Calculated properties

We ran DFT-LDA on HfGeS (P4/nmm) and found that its atomic volume is 16.5 Å³ per atom. Experiment gives HfGeS (P4/nmm) a volume of 17.25 Å³/atom (diffraction).
When La2Au (P-62m, no. 189) is calculated with r2SCAN meta-GGA, the net spin moment is 0.00 μB/atom.
When RhSn (P213, no. 198) is calculated with r2SCAN meta-GGA, the net spin moment is 0.00 μB/atom.
When Ga5AlP5As (Cm) is calculated with GFN1-xTB (tight binding), the isotropic shear modulus μ (Hill approximation) is 30.47 GPa, the Young's modulus (Voigt–Reuss–Hill average) is 77.36 GPa, the Voigt-Reuss-Hill Poisson ratio ν_VRH is 0.270, the HV (empirical estimate) is 4.601 GPa, the vL (polycrystal) is 5.221 km/s and the isotropic aggregate VS is 2.933 km/s.
We ran r2SCAN meta-GGA on Pt3Bi (Pm-3m, no. 221) and found that its net spin moment is 0.00 μB/atom.
When Rb2FeO3 (P21/m, no. 11) is calculated with r2SCAN+U, the density ρ is 4.48 g/cm3 and the E_compound − E_competing phases is 55 meV/atom.
We ran DFT (PBE) on AgCrP2S6 (P2/c) and found that its density ρ is 2.88 g/cm3, its E_compound − E_competing phases is -19 meV/atom and its cohesive energy is 3.56 eV/atom.
When SnPbZrTiO6 (Imm2) (-1.2% biaxial strain in the (001) plane) is calculated with r2SCAN meta-GGA, the calculated bandgap energy is 1.91 eV.
When ordered Sc0.25Ga0.25Al0.5N (R3m, no. 160) is calculated with r2SCAN meta-GGA, the calculated bandgap energy is 1.80 eV.
When W2MoS6 (Cm) is calculated with r2SCAN+D4, averaged at 300 K, the mean hole effective mass mh* is 0.79 m0.
We ran DFT-LDA on TaMo2N3 (P-62m, no. 189) and found that its DOS within ~0.2 eV of EF is 0.526 states/eV per atom.
When NbMoO4 (I41md, no. 109) is calculated with r2SCAN meta-GGA, the density ρ is 6.13 g/cm3, the E_compound − E_competing phases is 48 meV/atom, the cohesive energy is 6.33 eV/atom and the DOS at EF is 0.18 per eV per atom.
We ran HSE06 hybrid DFT on CsCdSb (P63/mmc, no. 194) and found that its calculated bandgap energy is 0.75 eV.
When BiInMoO6 (Pca21, no. 29) is calculated with HSE06 hybrid DFT, the calculated lowest direct bandgap is 3.17 eV and the bandgap calculated with spin–orbit coupling (SOC) is 3.07 eV.
We ran r2SCAN meta-GGA on CuFe2O4 (I-4) and found that its atomic volume is 13.0 Å³ per atom.
When K3ScV2O8 (P-3m1) is calculated with r2SCAN meta-GGA, the high-frequency dielectric constant ε∞ is 3.36, the lowest optical phonon frequency at Γ is 50 1/cm and the wavenumber of the highest vibrational mode at the Brillouin zone center with TO–LO splitting is 1011 1/cm.